First-principles data

| Compound | Space group | System | Method | Bulk modulus B [GPa] | experiment |
|---|---|---|---|---|---|
| CsCl-type YZn | - | - | SevenNet-0 (machine-learned potential) | 61 | bulk modulus 64.2 GPa (single crystal, from single-crystal elastic constants) |
| orthorhombic PtSi | Pnma, #62 | - | DFT (PBEsol) | 197 | - |
| MoB2 | P6/mmm | on the lattice of VB2 | PET-MAD-S 1.6 (machine-learned potential) | 457 | MoB2 (P6/mmm): bulk modulus 317 GPa (powder, synchrotron XRD in a diamond anvil cell to 32.1 GPa) |
| LuZn3 | Pnma | - | DFT (r2SCAN) | 88 | - |
| perovskite N₃TaTh | - | - | DFT (r2SCAN) | 259 | - |
| CdLaPt | P-62m, #189 | - | DFT (r2SCAN) | 89 | - |
| AlIrTiW | F-43m, #216 | - | DFT (r2SCAN) | 224 | - |
| ordered K₂Se₀.₇₅S₀.₂₅ | Pm-3m, #221 | - | DFT (PBEsol) | 19 | - |
| sphalerite SeZn | - | - | DFT (PBEsol) | 65 | bulk modulus 59 GPa (polycrystal, 298 K) |
| SnGe4C | I-4m2 | - | PET-OMAD-S (machine-learned potential) | 79 | - |
| NaSbSr | P-62m, #189 | - | DFT (PBEsol) | 31 | - |
| B20 PtAl | P213 | at 2.5 GPa | PET-OMAD-S (machine-learned potential) | 196 | - |
| Al₄GaO₁₂Sc₃ | R3, #146 | - | SevenNet-l3i5 (machine-learned potential) | 192 | - |
| O₃Sr₄Te | Pm-3m, #221 | - | DFT (PBEsol) | 57 | - |
| ScAlRh2 | P4/mmm | - | DFT (PBEsol) | 180 | - |
| stibiocolumbite (NbO₄Sb) | - | - | DFT (r2SCAN) | 72 | - |
| KS₂Y | R-3m, #166 | at 4 GPa | DFT (PBEsol) | 65 | - |
| CsCl-type AlIr | - | - | DFT (PBE) | 232 | - |
| ordered Ba₀.₅Sr₀.₅ | Pm-3m, #221 | - | DFT (PBEsol) | 11 | - |
| CO₄Zr | I4₁/amd, #141 | - | PET-OMAD-S (machine-learned potential) | 215 | - |
| Na3Ni4(BO3)4 | R3 | - | r²SCAN+U | 54 | - |
| TaMo2 | I4/mmm | - | DFT (PBE) | 240 | - |
| AsNaRhSc | F-43m, #216 | - | r²SCAN+rVV10 | 111 | - |
| Li4OsO5 | I4/m | - | DFT (r2SCAN) | 91 | - |